First-principles data

r2SCAN predicts that YTiGe4 in Amm2, #38 has a plasma frequency ωp of 3.71 eV, an rms Fermi velocity ⟨v_F²⟩^(1/2) of 5.67 ×10⁵ m/s, a resistivity–mean free path product (ρλ) of 22.4 ×10⁻¹⁶ Ω m², a minimum plasma frequency of 1.91 eV, a ħω_p (max) of 4.44 eV and a best-axis ρλ of 16.9 ×10⁻¹⁶ Ω m².

r2SCAN predicts that Cu2SiP2 in I-42d, #122 has a calculated band-gap energy of 0.00 eV.

r2SCAN gives Mg3Si9B36C in R3m, #160 an rms thermal displacement of C atoms parallel to c at 298 K of 0.052 Å and a √⟨u_⊥c²⟩ of C at 298 K of 0.056 Å.

r²SCAN+rVV10 predicts that La3IrS2 in I4/mmm, #139 has a La 5d partial density of states at the Fermi level per eV per La atom of 0.85, a La 4f partial density of states at the Fermi level per eV per La atom of 0.11, an Ir 5d partial density of states at the Fermi level per eV per Ir atom of 0.19 and a S 3p partial density of states at the Fermi level per eV per S atom of 0.052.

In the lab, SeO2 (P42/mbc) shows a formation enthalpy of -225 kJ/mol (298 K). r²SCAN+rVV10 gives γ-SeO2 in Pmc2_1, #26 a ΔEf of -0.75 eV per atom.

r2SCAN gives CoIrBe2 in Fm-3m, #225 a ΔEf of -0.42 eV per atom.

r²SCAN+U gives Ca2MnO3(PO4) in Cm, #8 an energy offset ΔE to the next same-spin valence band of 0.08 eV.

r²SCAN+rVV10 gives MoIrRh3Ni3 in P-4m2, #115 a volume per atom of 12.7 Å3/atom.

In the lab, MgO (NaCl type, Fm-3m) shows a band gap of 8.0 eV. HSE06 gives MgO in P42/mnm a calculated band-gap energy of 5.12 eV.

r²SCAN+rVV10 predicts that SrAu2As4 in Fddd, #70 has an ε2^inter(3 eV) of 19 and an ε2^inter(5 eV) of 10.

r2SCAN predicts that Y3Pd3Cu in Imm2, #44 has a R at λ = 450 nm of 48 %, a R at λ = 550 nm of 46 %, a R at λ = 633 nm of 54 % and a R at λ = 650 nm of 55 %.

r2SCAN predicts that the Co/Pb interface has an interfacial energy of 1.01 J/m² and a W_sep of 1.70 J/m².

rev-vdW-DF2 gives NbPtS2Se2 in Cm, #8 a N(E) within ~0.2 eV of EF of 0.581 states/eV per atom.

r2SCAN predicts that MgFe5Rh6 in Immm, #71 has a ρλ along the worst axis of 19.5 ×10⁻¹⁶ Ω m² and a spin polarization of the current of 73 %.

r2SCAN gives Mg4IrPd3 in P4/mmm, #123 an average QTAIM charge of Mg of 1.59 e, an average QTAIM charge of Ir of -1.93 e and an average QTAIM charge of Pd of -1.48 e.

r²SCAN with HSE06 band edges predicts that a nitrogen dopant on an oxygen site in Y(SeO3)F in P2_1/m, #11 (2e site, x = 0.08, y = 0.25, z = 0.48, in the growth limit that most favours the defect) has a formation energy at the VBM for charge state +1 of 2.30 eV, a formation energy at the VBM for charge state 0 of 4.19 eV and a formation energy at the VBM for charge state -1 of 6.56 eV.

r2SCAN gives Dy3ReO7 in C222_1, #20 (300 K) a lattice contribution to the thermal conductivity parallel to a of 2.5 W m-1 K-1, a lattice thermal conductivity along [010] of 2.8 W m-1 K-1 and a κL,c of 4.3 W m-1 K-1.

PBEsol predicts that Nb3VGa2C2 in P3m1, #156 has a lowest Γ-point phonon frequency excluding acoustic modes (imaginary reported as negative) of 87.20 cm⁻¹, a 300 K lattice-scattering resistivity in the basal plane of 19.13 micro-ohm cm, a 300 K lattice-scattering resistivity along c of 53.46 micro-ohm cm, a λep of 0.361 and a mean free path le of conduction electrons at 300 K of 5.656 nm.

r²SCAN+rVV10 predicts that LiPb2InBr6 in R3, #146 has an energy above the hull (EAH) of 72 meV/atom, an E_coh of 3.00 eV per atom, a theoretical density of 5.06 g cm⁻³ and a ΔEf with SOC of -1.005 eV per atom.

r2SCAN gives NpNiSn in Pnma, #62 a DOS at EF with SOC of 0.71 per eV per atom.

r²SCAN+U ΔSCF gives orthorhombic LaScO3 in Pnma, #62 a Ce³⁺ Stokes shift of 0.54 eV.

In the lab, AsSeI (P21/c) shows a volume of 30.09 Å³/atom (diffraction). r²SCAN-L gives AsSeI in P2_1/c, #14 a volume per atom of 32.8 Å3/atom.

vdW-DF3-opt1 predicts that IrAlF6 in R-3, #148 has a ΔEf of -2.55 eV per atom.

r2SCAN predicts that CdYZn4 in P6/mmm, #191 has a volume per atom of 18.2 Å3/atom.

PBEsol gives a zinc dopant on a tin site in UNi4Sn in F-43m, #216 (1 of 4 replaced) a N(E) within ~0.4 eV of EF of 1.532 states/eV per atom, a degree of spin polarisation around EF of 35.37 %, a net magnetic moment of the simulation cell (spin only) of 2.413 Bohr magnetons and a maximum spin magnetic moment on a single atom of 0.704 Bohr magnetons.

When LaCu2Sn2 (P4/nmm) is measured, the volume is 20.94 Å³/atom (diffraction). r2SCAN gives LaCu2Sn2 in P4/nmm a volume per atom of 21.5 Å3/atom.

r2SCAN predicts that WGe2 in I4/mmm has an avg. on-site spring constant k of W of 226 N/m and an avg. on-site spring constant k of Ge of 167 N/m.

PET-MAD-S 1.6 (machine-learned potential) gives a scandium dopant on a lanthanum site in La2Y2Zr3O12 in R-3, #148 (1 of 4 replaced) a substitution energy of 0.46 eV.

r²SCAN+rVV10 predicts that a (110) slab of ordered LaAs0.25P0.75 in Cmmm, #65 (top layer a half layer of AsP, then 2 La) has a surface energy γ of 1.66 J/m².

r2SCAN predicts that ordered In0.8Al0.2Sb in I-4m2, #119 (+1.5% [110]/[001] shear strain) has an energy difference ΔE with respect to the unstrained lattice of 0.744 meV/atom and a shear stress τ of 0.468 GPa.

r2SCAN predicts that Ta4Cr5B8 in I4/m, #87 has a B0 of 260 GPa.

r2SCAN gives PdInTe in F-43m a tellurium 5s band centre (filled states only, Fermi level at zero) of -11.84 eV, a Te 5p orbital occupancy per atom of 4.1 and a tellurium 5p band centre (filled states only, Fermi level at zero) of -3.79 eV.